crystal  symmetry  theory  static refractive index n(0)  high-frequency relative permittivity  589 nm refractive index  Δn (long-wavelength limit)  birefringence Δn at 589 nm  V-number  expt.
delafossite CuAlO2  R-3m  r2SCAN shifted to the HSE06 gap  2.14  4.59  2.24  0.281  0.367  15  electronic permittivity 5.1 (single crystal, in the basal plane, fit to refractive-index dispersion from interference fringes)